Task: estimate the hybrid DFT (HSE06) result for the strontium yttrium silver telluride SrYAgTe3 in #63.
Answer: computed E_gap 1.44 eV

Q: What does r2SCAN+U give for the aluminum plutonium americium oxide Al2PuAmO6 in #121?
A: The density of states at the Fermi level is 0.18 per eV per atom.

Q: What does DFT (r2SCAN) give for Ga2Al2GeO8 in #12 (at 300 K)?
A: The cubic-to-harmonic force ratio in percent at classical thermal displacements is 13, the Γ_4ph as a percentage of Γ_total for heat-carrying phonons is 3 and the off-diagonal contribution to lattice thermal conductivity in percent is 1.

Task: estimate the DFT (r2SCAN) result for intermetallic MnAu6Zn in #127.
Answer: cell volume per atom 16.8 A^3/atom

Q: What does hybrid DFT (HSE06) give for the rubidium lutetium magnesium selenide RbLuMgSe3 in #63?
A: The computed E_gap is 3.35 eV.

Task: estimate the rev-vdW-DF2 result for TlCdFCl2 in #11.
Answer: ΔH_f -1.52 eV/atom

Task: estimate the DFT (r2SCAN) result for intermetallic V3Zn4 in #11.
Answer: C11 209 GPa, C12 45.1 GPa, C13 95.1 GPa, C22 196 GPa, C23 96.6 GPa and C33 154 GPa

Q: What does r2SCAN+U+rVV10 give for TiMoF8 in P-3?
A: The density is 3.32 g/cm^3 and the signed distance to the hull of all other phases (positive above) is 13 meV per atom.

Q: What does MS1 give for the calcium lutetium scandium oxide Ca2Lu3ScO8 in #8 (remark: doubtful: it includes the strain energy of another functional's geometry)?
A: The ΔH_f is -3.47 eV/atom.

Task: estimate the r2SCAN+rVV10 result for ThTe in Pm-3m.
Answer: DOS at the Fermi level (SOC included) 0.42 per eV per atom

Q: What does r2SCAN+rVV10 give for the thallium thulium bismuth selenide Tl3TmBi2Se6 in #12?
A: The effective mass of electrons is 0.27 m₀.

Task: estimate the DFT (PBEsol) result for the rubidium potassium phosphide RbK5P2 in #156 (-1.5% biaxial strain in the (0001) plane).
Answer: lowest q = 0 optical phonon frequency ν_opt (minus sign if imaginary) 53.48 cm^-1

Q: What does DFT (r2SCAN) give for kuksite (Pb3Zn3(TeO6)(PO4)2)?
A: The number of electrons in occupied 2p states per O atom is 5.1 and the normalized first moment of the occupied O 2p projected density of states about the VBM is -2.60 eV.

Q: What does DFT (r2SCAN) give for the holmium cobalt boride HoCo3B2 in #191?
A: The ρλ product along the least favorable axis is 44.1 ×10⁻¹⁶ Ω m².

Q: What does r2SCAN0 give for Ir2SiGeP2 in Pm (1 + 1 superlattice)?
A: The cell volume per atom is 15.2 A^3/atom.

Q: What does hybrid DFT (HSE06) give for tin(II) selenide (SnSe) in #166?
A: The computed E_gap is 0.24 eV.
Experiment gives SnSe (orthorhombic (GeS-type, Pnma)) a band gap of 0.89 eV (single crystal, 300 K, optical absorption).

Q: What does r2SCAN+U give for the strontium cobalt scandium oxide Sr2CoScO5 in #4?
A: The C44 is 57.8 GPa, the C55 is 62.2 GPa, the C66 is 45.9 GPa, the C15 is -1.8 GPa, the C25 is -0.4 GPa and the C35 is -2.9 GPa.

Q: What does r2SCAN with HSE06 band edges give for F on O's site in karrooite (MgTi2O5) in Cmcm (site 4c at 0 0.78 0.25) (remark: further charges may be stable)?
A: The zero-phonon transition energy for hole capture by the q = 0 defect is 4.04 eV, the lattice relaxation energy for hole capture by the 0 charge state is 0.48 eV, the average phonon energy for hole capture in charge state 0 is 80 meV, the HR factor S, lower limit (h⁺ capture, charge state 0) is 6.0, the classical barrier for nonradiative hole capture in charge state 0 is 6.62 eV and the photoluminescence peak energy for radiative recombination of a valence-band hole with the defect in charge state 0 is 3.56 eV.

Task: estimate the DFT (r2SCAN) result for CaVAsO6 in P-31c.
Answer: abs(C_Q) for V 1.98 MHz, frequency of the uppermost V NQR line 0.424 MHz, principal component of the electric field gradient at the arsenic site -0.27 ×10²¹ V/m², EFG asymmetry parameter η at the As site 0.00, abs(C_Q) for As 2.00 MHz and frequency of the uppermost As NQR line 0.999 MHz

Task: estimate the r2SCAN+rVV10 with HSE06 band edges result for the point defect Al_Te in Te2O3F2 in #2 (site 2i at 0.12 0.4 0.22, in the growth that favours it most) (remark: further charges may be stable).
Answer: formation energy E_f of the defect with charge 0 for a Fermi level at the top of the valence band 3.32 eV and formation energy E_f of the defect with charge -1 for a Fermi level at the top of the valence band 4.70 eV

Task: estimate the r2SCAN+rVV10 result for the (10-1) surface of C6H3Li2N3O7 in P21 (ending in H (out of LiH) over H (out of NH), CO (out of LiCO2N), CH, half a plane of O, LiON (out of LiCO2N), C, O, N (out of NH), CON, Li (out of LiH) and O, from the bulk band edges).
Answer: CBM depth below vacuum 3.76 eV

Q: What does DFT (r2SCAN) give for intermetallic BeTiIrGa in #216?
A: The effective mass of electrons is 3.36 m₀.

Q: What does DFT (r2SCAN) give for the barium aluminum oxide BaAl4O7 in #62?
A: The linear strain along a (%) per 1% increase in volume is 0.20, the Δb/b (%) per 1% ΔV/V is 0.43 and the percent change in lattice parameter c per 1% change in volume is 0.37.

Task: estimate the r2SCAN with HSE06 band edges result for Sn on Bi's site in Bi3Ga5O12 in Ia-3d (in the growth that favours it most).
Answer: formation energy E_f of the defect with charge +1 for a Fermi level at the top of the valence band -0.37 eV, formation energy E_f of the defect with charge 0 for a Fermi level at the top of the valence band 2.25 eV and formation energy E_f of the defect with charge -1 for a Fermi level at the top of the valence band 4.41 eV